1. SnAu2Sc2Ge in P-4m2, No. 115: r²SCAN mean atomic volume 21.4 Å3/atom
2. BiLu2AsO8 in C2, No. 5, -1.2% biaxial strain in the (001) plane: r²SCAN mean atomic volume 11.9 Å3/atom
3. Cu2Mg3Cl8 in C2/m: r2SCAN+rVV10 mean atomic volume 20.9 Å3/atom
4. NiGe in P2_13, No. 198: r²SCAN mean atomic volume 12.7 Å3/atom [experimental value: NiGe (Pnma): volume 13.40 Å³/atom (diffraction)]
5. SnRh3H in Pm-3m, No. 221: r²SCAN mean atomic volume 12.5 Å3/atom
6. CrPb2CsBr8 in P-1, No. 2: r2SCAN+U+rVV10 mean atomic volume 33.0 Å3/atom
7. PdNi5 in P4/mmm, No. 123, no spin: r²SCAN mean atomic volume 11.2 Å3/atom
8. MgCd3Se4 in I-42m: r²SCAN mean atomic volume 28.2 Å3/atom
9. Ga2In3P4Sb in R3m, No. 160, -0.8% biaxial strain in the (0001) plane: PET-OMAD-S (machine-learned potential) mean atomic volume 24.5 Å3/atom
10. Zn3Sn2O5 in R3m, No. 160: SevenNet-0 (machine-learned potential) mean atomic volume 15.0 Å3/atom
11. AlHf7C2N2 in Pmm2, No. 25: GGA-PBEsol mean atomic volume 15.0 Å3/atom
12. CuFe2Zr3 in Cmmm, No. 65, +2% biaxial strain in the (001) plane: PET-OMat-S (machine-learned potential) mean atomic volume 16.8 Å3/atom
13. Cu2BaTe2 in I4/mmm, No. 139: r2SCAN+rVV10 mean atomic volume 25.4 Å3/atom
14. Ir4RhV5 in P4/mmm, No. 123: r²SCAN mean atomic volume 13.7 Å3/atom
15. ordered AlP0.75Sb0.25 in R3m, No. 160, +1.2% uniaxial strain along [0001]: SOGGA mean atomic volume 22.4 Å3/atom
16. Sc4SeS2 in R-3m, No. 166: r²SCAN mean atomic volume 19.8 Å3/atom